Task: estimate the r²SCAN result for Ag6TeS2 [C2/c].
Answer: shortest Ag–S distance 2.45 Å and shortest Ag–Te distance 2.72 Å

Task: estimate the r²SCAN result for Ge1 Li2 Pd2 [#166].
Answer: cell volume per atom 13.8 A^3/atom

Q: What does DD-r²SCANH give for scheelite-type BaMoO4 [I41/a] (+1.6% uniaxial strain along [100])?
A: The calculated bandgap energy is 7.02 eV.
When unstrained BaMoO4 (scheelite, I41/a) is measured, the optical gap is 4.47 eV (powder, ball-milled 30 min at 850 rpm, crystallite size 27 nm, UV-Vis absorption).

Q: What does HSE06 give for copper monoxide [#131] (-1.6% axial strain in the [100] direction) (remark: without LO-TO splitting)?
A: The highest optical phonon frequency at Γ is 520 cm-1.
When unstrained CuO (monoclinic tenorite, C2/c) is measured, the highest zone-centre phonon is 633.5 cm⁻¹ (powder, in situ Raman).